Simulation summary

AlSb (aluminium antimonide), -1.5% biaxial strain in the (110) plane by PBEsol -> shear modulus (Hill average) 29.26 GPa, Young's modulus (Hill average) 75.22 GPa, energy relative to the unstrained cell 4.409 meV/atom, mean in-plane stress, positive in tension -1.655 GPa, Poisson's ratio (Hill average) 0.285; vs experiment: unstrained AlSb (F-43m): shear modulus = 33 GPa (polycrystal, 298 K), Poisson's ratio = 0.268 (isotropic average of measured elastic constants); unstrained AlSb (zincblende, F-43m): Young's modulus = 79.4 GPa (isotropic polycrystal average)
ThCr2Si2-type Cu2BaS2, +3% biaxial strain in the (001) plane by r2SCAN+rVV10 -> calculated band gap 0.39 eV; vs experiment: unstrained Cu2BaS2 (α, Pnma): band gap = 2.3 eV
IrCuAl2 in P4/mmm by PBEsol -> volume 13.1 Å³/atom
C49 HfSi2 in Cmcm by vdW-DF-cx -> density of states within about 0.2 eV of the Fermi level 0.245 states/eV per atom
TiNi2Al in Fm-3m by PBEsol -> bulk modulus 180 GPa
SnSi2 in I-4m2 by PBEsol -> lowest optical phonon at the zone centre (negative if imaginary) 62.30 cm⁻¹, mean lattice thermal conductivity at 300 K 31.51 W/(m K), lattice thermal conductivity across the c axis at 300 K 38.51 W/(m K), mean lattice thermal conductivity at 300 K with a single isotope of each element 34.47 W/(m K)
Hg2Rb in No. 227 by r²SCAN -> formation energy -0.23 eV/atom
MnSnB2O6 in No. 148, start: r²SCAN by spin-polarised G₀W₀@r2SCAN (with PBEsol+U's spin-orbit coupling added) -> band gap by G0W0 from r2SCAN with spin-orbit coupling 4.82 eV, splitting of the conduction edge between the spins by G0W0 from r2SCAN with spin-orbit coupling 0.00 eV, margin from the conduction edge up to the lowest empty d level by G0W0 from r2SCAN with spin-orbit coupling 1.76 eV